{"compound": "SiS2", "space_group": "P21/c", "method": "HSE06+D3", "calculated band gap E_g [eV]": 3.92}
{"compound": "antifluorite lithia", "system": "-1.2% biaxial strain in the (111) plane", "method": "HSE06@PBE", "calculated band gap E_g [eV]": 6.68, "observed": "unstrained Li2O (Fm-3m): optical gap = 6.6 eV (optical absorption)"}
{"compound": "CsAu (caesium auride)", "space_group": "Pm-3m", "system": "-3.6% uniaxial strain along [001]", "method": "HSE06@PBE", "calculated band gap E_g [eV]": 0.95, "observed": "unstrained CsAu (Pm-3m): optical gap = 2.6 eV (optical absorption)"}
{"compound": "Zn₂CaSb₂", "space_group": "P-3m1", "system": "at 1.5 GPa", "method": "PBE", "calculated band gap E_g [eV]": 0.00, "observed": "Zn2CaSb2 (P-3m1) at ambient pressure: band gap = 0.26 eV (polycrystal, thermal gap from the Seebeck maximum)"}